Calculated properties

Formula & Symmetry & System & Functional & Result & expt. \\
\hline
Cs3NaSe & Pm-3m, #221 & - & r²SCAN & conduction-band effective mass 0.31 mₑ & - \\
KSi3As3(0 1 0) slab & Pbam, #55 & - & r²SCAN & E_surf 0.3 J/m2 & - \\
Ge7SSe5Te & R3m, #160 & - & GGA-PBEsol & wavenumber of the lowest-lying optical phonon at the Brillouin zone centre (negative if imaginary) 33.81 cm⁻¹; lattice thermal conductivity (κ_xx + κ_yy + κ_zz)/3 at room temperature 1.723 W m⁻¹ K⁻¹; 300 K lattice thermal conductivity (LTC) transverse to the c axis 1.927 W m⁻¹ K⁻¹; lattice contribution to the c-axis thermal conductivity at room temperature 1.315 W m⁻¹ K⁻¹; isotropic average of the lattice thermal conductivity tensor at room temperature in the absence of isotopic disorder 1.739 W m⁻¹ K⁻¹ & - \\
B2 RuAl & Pm-3m & - & optB88-vdW & bulk modulus K 196 GPa & bulk modulus = 208 GPa (polycrystal, experimental column of Table 8) \\
Mg2Ni3O8(1 0 0) slab & C2/m, #12 & no spin & r2SCAN+U & surface ionization potential (IP) 8.5 eV & - \\
Mg2Ag5Au & Pbam & - & r²SCAN & imaginary part of the interband dielectric function at 3 eV 3.9; imaginary part of the interband dielectric function at 5 eV 3.7 & - \\
γ-BiB3O6 & - & N_{O} center, site 4e at 0.15 0.63 0.62, in the growth that favours it most & r2SCAN with HSE06 band edges & defect formation energy ΔH_D,q (q = +2, E_F = E_V) 0.99 eV; defect formation energy ΔH_D,q (q = +1, E_F = E_V) 1.48 eV; defect formation energy ΔH_D,q (q = 0, E_F = E_V) 2.50 eV; defect formation energy ΔH_D,q (q = -1, E_F = E_V) 4.57 eV & - \\
Zr5MnFe4 & P4/mmm, #123 & - & r²SCAN & EFG tensor eigenvalue V_zz for Mn -1.26 ×10²¹ V/m²; (V_xx − V_yy)/V_zz at the Mn site 0.17; Mn NQCC (absolute value) 10.1 MHz; highest Mn NQR frequency 3.00 MHz & - \\